Calculated properties

compound; space group; case; experiment; method; calculated band gap [eV]
Rb2CsI3; P-3m1, No. 164; -; -; GGA-PBEsol; 3.80
double perovskite FeNaCs2Cl6; Fm-3m, No. 225; -; band gap 2.07 eV; LDA; 0.40
Ag2BaGe2; -; film with its surfaces parallel to the (100) planes, ~9 Å thick, outermost Ag replaced by Au; -; GGA-PBEsol; 0.00
Zn6S5Se; P31m, No. 157; -; -; HSE; 3.26
C12H14N2O4SZn; P-1, No. 2; -; -; HSE; 3.34
double perovskite RuLa2LiO6; -; +2.4% (001) biaxial strain, out-of-plane dimension fixed; -; r²SCAN; 1.07
PdRbCsS2; Imm2, No. 44; -; -; r²SCAN+rVV10; 1.28
C9H12N2O3; P-1; -; -; HSE; 4.52
Pd4Y3La; Pm, No. 6; -; -; r²SCAN; 0.00
Al6Zn2Cu3Li3SeS13; P1, No. 1; -; -; HSE; 3.28
SnMnNa2Cl6; R3, No. 146; -; -; HSE; 4.23
CrRbS2; R3m, No. 160; +2% (10-10) biaxial strain; -; PBEsol+DMFT; 1.65
AuAg3La4Si4; Imm2, No. 44; -; -; GGA-PBEsol; 0.00
GaSe2; P-1, No. 2; -; -; HSE; 1.34
SnGeTiO6; P312; -; -; HSE; 4.17
AlLaSrO4; I4mm, No. 107; -; -; r²SCAN; 3.53
Li2SiSeS2; Cc; -; -; LC-ωPBE; 9.05
Sc2PBi; P6_3/mmc, No. 194; -; -; LDA; 0.00
AgSr2; I4/mmm, No. 139; -; -; HSE; 0.00
Zn3WTi4; P4/mmm, No. 123; -; -; GGA-PBEsol; 0.00
Ga3Pd2NiSc3; P-62m, No. 189; -; -; r²SCAN; 0.00
Magnéli phase V4O7; -; -; band gap 0.15 eV; r²SCAN+U; 0.28
AlAcTeO6; P-31c, No. 163; -; -; HSE; 5.31
Rb2PbO3; Pnma; -; -; HSE; 2.74